First-principles data

strontium pyroniobate (C2/m, #12) was studied in r2SCAN, where its vibrational frequency with the highest IR intensity equals 697 cm⁻¹, its IR intensity of the most intense mode equals 2584 km/mol, its total IR intensity equals 10500 km/mol and its ωLO,max equals 898 cm⁻¹. Within AM05, calcium hafnate (11-20) (R-3, #148) (8.3 Å thick layer) is found to have a VBM depth below vacuum of 5.81 eV. RbNa2Ag3Sb2 (R-3m) was studied in r2SCAN+rVV10, where its electron mass m* in the basal (ab) plane equals 0.17 m_e and its electron effective mass along c equals 2.9 m_e. ZnCaSrGe (F-43m, #216) was studied in r2SCAN, where its imaginary part of the dielectric constant due to interband transitions at 0.5 eV equals 149, its imaginary part of the dielectric constant due to interband transitions at 0.75 eV equals 53, its imaginary part of the dielectric constant due to interband transitions at 1 eV equals 29, its imaginary part of the dielectric constant due to interband transitions at 1.25 eV equals 42, its imaginary part of the dielectric constant due to interband transitions at 1.5 eV equals 25 and its imaginary part of the dielectric constant due to interband transitions at 2 eV equals 17. Within HSE06, RbFe3C4O12 (C2, #5) is found to have a calculated Eg^dir of 0.91 eV. Within r2SCAN + SOC, Ag2CdSnS4 (Pc) (remark: The undoped crystal's own electrons and holes change the coefficient by 10 μV/K or more up to 10¹⁸ per cm³ at 900 K, and the second set's often at heavier doping and lower temperature too. Those values hang on the gap, and on giving electrons and holes the same relaxation time. r2SCAN usually makes a gap too narrow. HSE06 gives these bands a gap of 1.59 eV) is found to have a thermoelectric power of the undoped crystal along its lowest-resistivity direction at 600 K of -631 uV/K, a thermoelectric power of the undoped crystal along its lowest-resistivity direction at 900 K of -415 uV/K, a 600 K undoped thermopower along the axis of second-highest σ of -613 uV/K, a 900 K undoped thermopower along the axis of second-highest σ of -423 uV/K, an undoped Seebeck coefficient along the third-best conducting direction at 600 K of -638 uV/K and an undoped Seebeck coefficient along the third-best conducting direction at 900 K of -432 uV/K. Within r2SCAN + SOC, n-type carriers in GaTeCl (Pnnm, #58) is found to have a thermopower at 300 K for a doping level of 1e+18 cm⁻³ of -563 uV/K, a thermopower at 300 K for a doping level of 1e+19 cm⁻³ of -366 uV/K, a thermopower at 300 K for a doping level of 1e+20 cm⁻³ of -181 uV/K and a thermopower at 300 K for a doping level of 1e+21 cm⁻³ of -54 uV/K. a-Si0.71Al0.29O1.855 was studied in r2SCAN (remark: a learned potential made the glass), where its dielectric constant κ (static) equals 4.610. Ir7Ca4Sb6 (Im-3m, #229) was studied in r2SCAN, where its electrical resistivity at 300 K equals 97.0 uOhm cm. Within r2SCAN+rVV10, a Fm-3m K2Te(110)/F-43m GaAs(110) stack is found to have a work of separation per unit area of 0.486 J m⁻², a minimum atom–atom distance between film and substrate of 2.88 Å and an interface dipole Δ of -2.20 eV. Within r2SCAN, Nb2Ta (001) (I4/mmm, #139) (14.8 Å thick layer) is found to have a mean nearest-neighbor separation of 2.813 Å, a film thickness (nucleus to nucleus) of 12.90 Å and a shortest interatomic distance of 2.760 Å. CuHgSI (Pna21) was studied in r2SCAN+rVV10 and r2SCAN (remark: signs depend on the cell's orientation), where its piezo coefficient d15 equals 16.3 pC/N, its piezo coefficient d24 equals 20.2 pC/N, its piezo coefficient d31 equals -4.7 pC/N, its piezo coefficient d32 equals 5.0 pC/N and its piezo coefficient d33 equals 3.7 pC/N. Within r2SCAN, Pd5Cu5B2 (F-43m) is found to have a volume per atom of 12.1 Å³/atom. As measured, it has a volume of 12.15 Å³/atom (293 K, diffraction). Ga3AsS3 (Cm, #8) was studied in r2SCAN, where its hydrostatic pressure coefficient of the energy gap equals 107 meV/GPa, its calculated ∂Eg/∂(ln V) equals -4.73 eV and its modulus of hydrostatic compression equals 44.2 GPa. a P63/mmc Sr(0001)/R-3m CaUO4(01-12) stack was studied in r2SCAN+rVV10 (remark: this method failed a lab check: work of separation), where its work of separation per unit area equals 1.89 J m⁻². a-Sb0.4P0.09Se0.51 was studied in r2SCAN+rVV10 (remark: a learned potential made the glass; this method failed its lab check; its conductivities tend to be low), where its Allen-Feldman thermal conductivity at 100 K equals 0.157 W/mK, its Allen-Feldman thermal conductivity at 150 K equals 0.167 W/mK, its Allen-Feldman thermal conductivity at 200 K equals 0.172 W/mK, its Allen-Feldman thermal conductivity at 250 K equals 0.174 W/mK, its Allen-Feldman thermal conductivity at 400 K equals 0.176 W/mK and its Allen-Feldman thermal conductivity at 500 K equals 0.177 W/mK. Within PBEsol, TaRuGe (P-6m2) is found to have a lowest optical phonon frequency at Γ (imaginary shown as negative) of 116.4 cm⁻¹, a basal-plane ρe-ph at 300 K of 29.43 uOhm cm, a ρph(300 K) along c of 19.49 uOhm cm, an EPC constant λ of 0.648 and a conduction-electron mean free path at 300 K of 4.527 nm. Within r2SCAN, PtNi2Ti2 (P4/mbm, #127) is found to have a position of the reflectivity dip of 630 nm and a reflectance R(λ_dip) of 48 %. Within r2SCAN, AlRu2Ca2 (Immm, #71) is found to have a net magnetic moment μ of 0.00 Bohr magnetons per atom. Within PBEsol, WTiSi4 (P4/nmm) (remark: without LO-TO splitting) is found to have a top zone-centre optical mode of 418 cm⁻¹. CaAu2S2 (I41/amd) was studied in r2SCAN, where its Bader volume averaged over Ca sites equals 14.1 Å³, its Bader volume averaged over Au sites equals 24.1 Å³ and its Bader volume averaged over S sites equals 24.7 Å³. PaLaKS4 (Imma, #74) was studied in HSE06, where its calculated Eg^dir equals 1.80 eV. Within HSE06, Cu2BaTe2 (Pnma, #62) is found to have a calculated energy band gap of 1.28 eV. MnHf4P6O24 (R-3, #148) was studied in r2SCAN+U, where its d(log moment)/d(log volume) equals 0.00 and its modulus of hydrostatic compression equals 101 GPa.